Calculated properties

* Ca2LuWO6 in C2/m, No. 12: r2SCAN+U calculated smallest direct band-gap energy Eg,dir 1.60 eV, calculated Eg (with SOC) 1.48 eV
* MgTe in Fm-3m: HSE06 calculated smallest direct band-gap energy Eg,dir 3.10 eV; vs observed: MgTe (F-43m): band gap 3.5 eV (quoted in the Experimental column of Table 1)
* LaAgO2 in R-3m, No. 166: B3LYP calculated smallest direct band-gap energy Eg,dir 4.81 eV, theoretical density 5.76 g/cc, energy relative to competing phases -43 meV/atom
* K2Si4O9 in P-1: HSE06 calculated smallest direct band-gap energy Eg,dir 6.36 eV, calculated Eg (with SOC) 6.27 eV
* GaTi2SiN5 in C2/m: r²SCAN calculated smallest direct band-gap energy Eg,dir 1.53 eV
* Ca2ZnAsP in Cmc21, No. 36: r²SCAN calculated smallest direct band-gap energy Eg,dir 1.45 eV
* cubic perovskite barium stannate: HSE06 calculated smallest direct band-gap energy Eg,dir 2.95 eV, calculated Eg (with SOC) 2.51 eV; vs observed: smallest direct gap 3.5 eV (cubic perovskite, approximate), band gap 3.1 eV (perovskite)
* Sr2SbH in P4/nmm: HSE06 calculated smallest direct band-gap energy Eg,dir 1.76 eV, calculated Eg (with SOC) 1.31 eV, calculated lowest direct energy gap with spin–orbit effects 1.57 eV
* NiCo2AsO6 in R3, No. 146: HSE06 calculated smallest direct band-gap energy Eg,dir 4.00 eV
* Fr3Cd2Cl7 in I4/mmm: HSE06 calculated smallest direct band-gap energy Eg,dir 4.28 eV, calculated Eg (with SOC) 3.81 eV, calculated lowest direct energy gap with spin–orbit effects 4.11 eV
* LiPSeS2 in C2/m, No. 12: HSE06 calculated smallest direct band-gap energy Eg,dir 2.59 eV, calculated Eg (with SOC) 2.35 eV
* LaSbOSe2 in P4/nmm, No. 129: HSE06 calculated smallest direct band-gap energy Eg,dir 0.15 eV, calculated Eg (with SOC) 0.00 eV; vs observed: band gap 1.0 eV (powder, diffuse reflectance)
* In2CrF5 in C2/m, No. 12: r2SCAN+U+rVV10 calculated smallest direct band-gap energy Eg,dir 1.88 eV
* Rb2CdZn2O4 in C2/m, No. 12: r²SCAN calculated smallest direct band-gap energy Eg,dir 1.70 eV
* barium hydroxide iodide in Pnma, No. 62: HSE06 calculated smallest direct band-gap energy Eg,dir 5.27 eV, calculated Eg (with SOC) 4.95 eV, calculated lowest direct energy gap with spin–orbit effects 4.95 eV
* CsRb2Tl3F6 in C2/m, No. 12: HSE06 calculated smallest direct band-gap energy Eg,dir 4.70 eV, calculated Eg (with SOC) 4.46 eV, calculated lowest direct energy gap with spin–orbit effects 4.51 eV
* BaTi3Nb4O17 in Cmcm, No. 63: HSE06 calculated smallest direct band-gap energy Eg,dir 3.99 eV
* zircon-type erbium orthovanadate: SCAN (remark: 4f levels left out) calculated smallest direct band-gap energy Eg,dir 3.32 eV
* Bi4As2Se3 in P-3m1, No. 164: HSE06 calculated smallest direct band-gap energy Eg,dir 0.45 eV, calculated Eg (with SOC) 0.06 eV
* BaCdIn2Cl6 in R-3, No. 148: HSE06 calculated smallest direct band-gap energy Eg,dir 4.06 eV, calculated Eg (with SOC) 3.86 eV
* Ba4PtO6 in R-3c, No. 167: r²SCAN calculated smallest direct band-gap energy Eg,dir 2.30 eV
* C18H14ClP in P-1: HSE06 calculated smallest direct band-gap energy Eg,dir 4.20 eV, calculated Eg (with SOC) 4.17 eV
* RbNaTlSb in R3m, No. 160: HSE06 calculated smallest direct band-gap energy Eg,dir 1.36 eV, calculated Eg (with SOC) 0.61 eV, calculated lowest direct energy gap with spin–orbit effects 0.95 eV
* Li3NbO3 in C2/m, No. 12: r²SCAN calculated smallest direct band-gap energy Eg,dir 0.76 eV